monoclinic InNaAg$_{2}$Br$_{4}$ (P2/m) by SevenNet-l3i5 (machine-learned potential) (remark: doubtful: it relaxed to a cell whose proportions differ from the given one's by over 8%) -> lowest optical phonon at the zone centre (negative if imaginary) -27.16 cm⁻¹
orthorhombic ordered Sb$_{2}$Se$_{1.5}$S$_{1.5}$ (Pmc2$_{1}$), F$_{Se}$, site 2a at 0 0.05 0.69 by r²SCAN+rVV10 with HSE06 band edges -> transition level above valence band (+1/-1) 1.28 eV, transition level below conduction band (+1/-1) 0.22 eV
rhombohedral Bi$_{2}$BeK$_{3}$Cs (R3m) by PET-OMat-S (machine-learned potential) -> energy of formation -0.24 eV/atom
monoclinic IrAsP (P2$_{1}$/c) by HSE06+SOC -> undoped conductivity over relaxation time (best conducting, 600 K) 2.7e-05 ×10¹⁸ per Ω m s, undoped conductivity over relaxation time (best conducting, 900 K) 0.0037 ×10¹⁸ per Ω m s, undoped conductivity over relaxation time (second, 600 K) 2.1e-05 ×10¹⁸ per Ω m s, undoped conductivity over relaxation time (second, 900 K) 0.0028 ×10¹⁸ per Ω m s, undoped conductivity over relaxation time (third, 600 K) 1e-05 ×10¹⁸ per Ω m s, undoped conductivity over relaxation time (third, 900 K) 0.0016 ×10¹⁸ per Ω m s
rhombohedral CrAg$_{3}$F$_{6}$ (R$\bar{3}$c) by r²SCAN+U -> bulk over shear modulus 5.63, longitudinal sound speed 2.93 km/s, transverse sound speed 1.11 km/s, mean sound speed 1.26 km/s, Debye temperature 154 K, minimum lattice thermal conductivity 0.48 W/(m K)
monoclinic Mn$_{2}$FeS$_{4}$ (C2/m) by GGA-PBEsol (remark: without LO-TO splitting) -> top optical phonon 434 cm-1
hexagonal Zr$_{3}$BaN$_{4}$ (P6$_{3}$/mmc) by r²SCAN -> absorption of a small sphere in water (400 to 700 nm) 28 μm²/μm³, absorption of a small sphere in water (700 to 1350 nm) 9.7 μm²/μm³
orthorhombic SbNO (I2$_{1}$2$_{1}$2$_{1}$), -4.5% uniaxial strain along [001] by MS2 -> hole mass (harmonic mean over directions) 3.608 m_e
rhombohedral Tl$_{2}$Cu$_{3}$AsF$_{12}$ (R$\bar{3}$m) by r²SCAN+U+rVV10 -> states at Fermi level with spin-orbit coupling 0.37 per eV per atom
BiS2 (C2/m), holes by HSE06+SOC -> Seebeck coefficient at 600 K (doping 1e+18 per cm³) 750 μV/K, Seebeck coefficient at 600 K (doping 1e+19 per cm³) 551 μV/K, Seebeck coefficient at 600 K (doping 1e+20 per cm³) 354 μV/K, Seebeck coefficient at 600 K (doping 1e+21 per cm³) 164 μV/K
rhombohedral Ga$_{2}$B$_{2}$P$_{3}$Sb (R3m) by PET-MAD-S 1.6 (machine-learned potential) -> energy of formation -0.18 eV/atom
LiCdZnF6 (P42nm) by r²SCAN -> field gradient Vzz (Li) -0.07 ×10²¹ V/m², field gradient's asymmetry (Li) 0.09, quadrupole coupling size (Li) 0.072 MHz, highest NQR line (Li) 0.036 MHz, field gradient Vzz (Cd) 2.68 ×10²¹ V/m², field gradient's asymmetry (Cd) 0.80
amorphous InGaZnO4, Os on In's site, mean over sites by HSE (remark: this method failed its lab check; a learned potential made the glass) -> effective correlation energy U (charge +2) 1.18 eV, effective correlation energy U (charge +1) 1.02 eV, effective correlation energy U (charge 0) 0.64 eV
LiNbO3-type ZnTiO3 (R3c), -1.5% biaxial strain in the (0001) plane by r²SCAN -> static permittivity 30.1; vs experimental value: unstrained ZnTiO3 (R-3): static permittivity = 21 (ceramic, at microwave frequency)
rutile germanium dioxide, diffusion of the Sc$_{Ge}$-V$_{Ge}$ complex, q = -5 by r²SCAN (remark: The guest and the vacancy have formal charges of one sign, so they may repel, and be kept together only by the definition) -> migration barrier (along [0 0 1]) 2.77 eV, top of the highest hop in which the guest moves 2.77 eV, upper bound on the migration barrier (within the (1 1 0) plane) 2.83 eV, upper bound on the migration barrier (in all three dimensions) 3.18 eV
BiGa2S4 (P4/nnc) by a fit to the RPA's screening (on r²SCAN's bands) -> inverse range of the screening 1.21 Å⁻¹
orthorhombic Zn$_{2}$AgCa (Cmcm) by r²SCAN -> field gradient Vzz (Zn) -2.20 ×10²¹ V/m², field gradient's asymmetry (Zn) 0.80, quadrupole coupling size (Zn) 6.48 MHz, highest NQR line (Zn) 1.77 MHz
triclinic K$_{2}$Ni(H$_{2}$P$_{2}$O$_{7}$)$_{2}$·2H$_{2}$O (P$\bar{1}$) by r²SCAN+U -> mean Bader charge (K) 0.91 e, mean Bader charge (Ni) 1.44 e, mean Bader charge (H) 0.65 e, mean Bader charge (P) 3.87 e, mean Bader charge (O) -1.50 e
CaF2 (Fm-3m), Na on Ca's site next to O on F's site by HSE (remark: the host may rearrange around O_F(+2)) -> binding energy (positive if they attract) (Fermi level at the host's own trapped hole's level) 1.13 eV
triclinic CuSO$_{4}$·5H$_{2}$O (P$\bar{1}$) by r²SCAN+D4 -> lattice constant a 5.948 Å, lattice constant b 6.007 Å, lattice constant c 10.549 Å, cell angle α 77.34 degrees, cell angle β 82.43 degrees, cell angle γ 72.75 degrees; vs experimental value: a = 5.968, b = 6.096, c = 10.637 Å (single crystal, 100 K, single-crystal X-ray diffraction, on the paper's own axes)
tetragonal Ca$_{5}$Ba$_{4}$ (I4/mmm) by r²SCAN -> density 2.57 g/cm³
tetragonal BeCd$_{4}$Te$_{5}$ (I$\bar{4}$), at 300 K by r²SCAN+rVV10 -> cubic forces at classical thermal displacements percent of harmonic 23, four phonon percent of heat carrying phonons scattering 18, tunnelling percent of conductivity 3
PdSi(011) (Pnma) on a Bi$_{2}$Se$_{3}$(0001) (R$\bar{3}$m) substrate by r²SCAN+rVV10 with HSE06 band edges (remark: this method failed a lab check: a barrier's change between two metals on one substrate) -> hole barrier 1.05 eV
wurtzite-stannite SnHgAg$_{2}$S$_{4}$ by r²SCAN+rVV10 and r²SCAN -> elastic constant (C44) 9.9 GPa, elastic constant (C55) 10.4 GPa, elastic constant (C66) 9.9 GPa
interface of In$_{x}$Ga$_{1-x}$As (x = 0.625) with In$_{x}$Al$_{1-x}$P (x = 0.9375) on InP(001) by HSE06+SOC -> electron barrier from the first layer into the second 0.460 eV, hole barrier from the first layer into the second 0.487 eV, computed first layer's gap 0.536 eV, computed second layer's gap 1.483 eV
film of Au(111) (Fm$\bar{3}$m) on BiCuS$_{2}$(100) (Pnma), coincidence cell 2 by r²SCAN+rVV10 -> shortest distance across 2.40 Å, interface dipole 1.01 eV
cubic GaTaCo$_{2}$ (1 1 1) (Fm$\bar{3}$m), outermost layer a half-occupied layer of Ga, subsurface Co by r²SCAN -> work function 4.75 eV
tetragonal Y$_{4}$Sr$_{2}$Sb$_{3}$N$_{2}$ (I4/mmm) by r²SCAN+rVV10 -> field gradient Vzz (N) 1.30 ×10²¹ V/m², field gradient's asymmetry (N) 0.00, quadrupole coupling size (N) 0.643 MHz, highest NQR line (N) 0.482 MHz
triclinic BaCuC$_{2}$O$_{6}$ (P$\bar{1}$) by r²SCAN+U -> energy above hull 23 meV/atom, density 4.13 g/cm³
hexagonal zirconium nickel tin (ZrNiSn) (P6$_{3}$mc) by r²SCAN -> energy of formation -0.64 eV/atom
SnGe7 (P-43m) by r²SCAN -> electrons per atom (filled shells, Ge 4p) 2.7, band centre from the Fermi level (filled shells, Ge 4p) -3.75 eV
tetragonal V$_{2}$ZnTe$_{4}$ (I4$_{1}$/amd) by r²SCAN+rVV10 -> nearest neighbours (Zn–Te) 2.61 Å, nearest neighbours (V–Te) 2.76 Å